First-principles data

IrZn5 [Cmmm]
functional: r2SCAN
density of states at the Fermi energy: 0.28 per eV per atom

KCuZrTe2S [Cmcm]
functional: r2SCAN+rVV10
optical absorption per unit volume of a small spherical particle in water between 400 and 700 nm: 14 μm²/μm³
optical absorption per unit volume of a small spherical particle in water between 700 and 1350 nm: 3.5 μm²/μm³

orthorhombic SnSe [Pnma]
functional: vdW-DF2
mean atomic volume: 33.2 Å3/atom
lab value: SnSe (Fm-3m): volume 27.27 Å³/atom (diffraction)

Nd2NiB10 [Pbam]
functional: r2SCAN
bulk modulus B: 192 GPa

Zn2SnO4 [Cmmm], Zn on the Sn site (Zn_Sn)
functional: r2SCAN with HSE06 band edges
unpaired electron count at charge 0: 2
unpaired electron count at charge -1: 1
unpaired electron count at charge -2: 0.00

FeCo2NiN [P4/mmm]
functional: r2SCAN
imaginary dielectric function ε2 (interband only) at 0.5 eV: 38
imaginary dielectric function ε2 (interband only) at 0.75 eV: 36
imaginary dielectric function ε2 (interband only) at 1 eV: 43
imaginary dielectric function ε2 (interband only) at 1.25 eV: 35
imaginary dielectric function ε2 (interband only) at 1.5 eV: 21
imaginary dielectric function ε2 (interband only) at 2 eV: 18

VZnAlGa [I-4m2], 1 + 1 superlattice
functional: PET-OMAD-S (machine-learned potential)
mean atomic volume: 13.9 Å3/atom

GeTiO4 [Cc]
functional: PBEsol+DMFT
maximum long-time d-shell magnetic moment in the paramagnetic phase: 0.046 μB
largest instantaneous d-shell magnetic moment: 1.203 μB

C11H14ClNOS [P21]
functional: r2SCAN+rVV10
computed direct band gap: 2.78 eV

CsFeCr2O8 [P-3]
functional: r2SCAN+U
me* in the ab plane: 2.0 m_0

Ba2FeScO5 [P21/m]
functional: r2SCAN+U
magnetization M: 0.00 μB/atom

KCoUTe3 [Cmcm]
functional: r2SCAN+rVV10
enthalpy of formation: -0.86 eV/atom

Ca12PdZn6 [Im-3]
functional: r2SCAN
enthalpy of formation: -0.17 eV/atom

amorphous Sc40O60 (at.%), Ga dopant on a Sc site (Ga_Sc), mean over sites
functional: HSE06
remark: this method failed its lab check; a learned potential made the glass
U_eff (q = -1): -1.05 eV

L12 TaRh3 [Pm-3m]
functional: BEEF-vdW, with its ensemble's spread
enthalpy of formation: -0.59 eV/atom

Tl3InCr2Se6 [C2/m]
functional: r2SCAN+rVV10
magnetization M: 0.50 μB/atom

Ta2Fe3Pt4 [C2/m]
functional: r2SCAN
enthalpy of formation: -0.48 eV/atom

KTiS2 [R3m]
functional: HSE06
computed bandgap energy: 1.68 eV

BaCO3 [Pmmn], N dopant on an O site (N_O), site 4e at 0.25 0.55 0.63
functional: HSE06
(+/0) donor level above the valence band: 0.80 eV
(+/0) donor level below the conduction band: 5.67 eV
(0/-) acceptor level above the valence band: 2.78 eV
(0/-) acceptor level below the conduction band: 3.69 eV

MnIrCoGe [F-43m], at 9 GPa
functional: LDA
D(E) averaged from about 0.2 eV below to about 0.2 eV above EF: 0.523 states/eV per atom
average Fermi velocity: 3.339 10⁵ m/s
spin polarisation near the Fermi level: -2.72 %
largest local magnetic moment (spin contribution): 3.157 μB

Pd2PtCu2Au2 [C2/m]
functional: r2SCAN
optical absorption per unit volume of a small spherical particle in water between 400 and 700 nm: 18 μm²/μm³
optical absorption per unit volume of a small spherical particle in water between 700 and 1350 nm: 3.6 μm²/μm³

BaLa2In2O7 [P42/mnm], La on In's site
functional: r2SCAN with HSE06 band edges
unpaired electron count at charge +1: 1
unpaired electron count at charge 0: 0.00

NaLiH2S2 [C2], neutral Na on the Li site (Na_Li), 24-atom cell, from the pure elements
functional: HSE06
defect formation energy: 0.46 eV

MnHf3Se6 [R-3]
functional: r2SCAN
fractional change in magnetic moment per fractional change in volume: 0.41
bulk modulus under hydrostatic loading: 53.2 GPa

LaMnB4 [Pbam]
functional: r2SCAN
Mn NQCC (absolute value): 33.8 MHz
highest ν_NQR(Mn): 9.77 MHz

VW2 [I4/mmm]
functional: r2SCAN
V 3d PDOS at EF (states/eV/V atom): 0.42
W 5d PDOS at EF (states/eV/W atom): 0.29

La2FeIrPd2Sb4 [P4mm], 1 + 1 superlattice
functional: optB88-vdW
computed bandgap energy: 0.00 eV

Zr10Al3Sb3 [P-62m]
functional: r2SCAN
unscreened plasma frequency: 2.42 eV
root mean square (RMS) electron velocity on the Fermi surface: 3.36 ×10⁵ m/s
ρ0 × λ: 29.3 ×10⁻¹⁶ Ω m²
smallest principal plasma frequency: 2.16 eV
plasma frequency along the direction where it is highest: 2.87 eV
ρλ product along the best axis: 21.9 ×10⁻¹⁶ Ω m²

Ca2WN3 [P-1], at 600 K
functional: r2SCAN
a-axis κph within one 100 nm crystallite: 1.4 W/mK
intragrain lattice thermal conductivity along b for a grain size of 100 nm: 1.7 W/mK
phonon thermal conductivity in the c direction inside one 100 nm grain: 1.6 W/mK

Ag2MgTiSe4 [I-4], electrons
functional: HSE06+SOC
thermopower at 300 K for a doping level of 1e+18 cm⁻³: -616 μV/K
thermopower at 300 K for a doping level of 1e+19 cm⁻³: -419 μV/K
thermopower at 300 K for a doping level of 1e+20 cm⁻³: -228 μV/K
thermopower at 300 K for a doping level of 1e+21 cm⁻³: -68 μV/K

LaVSi [P4/nmm]
functional: r2SCAN
fractional change in magnetic moment per fractional change in volume: 1.89
bulk modulus under hydrostatic loading: 47.9 GPa

interface between Cu (001) and MgSiN2 (100)
functional: r2SCAN+rVV10
remark: this method failed its lab check
interface separation energy: 1.96 J/m²
work of adhesion Wad (at most 2γ_metal): 1.96 J/m²
contact angle (CA): 92 °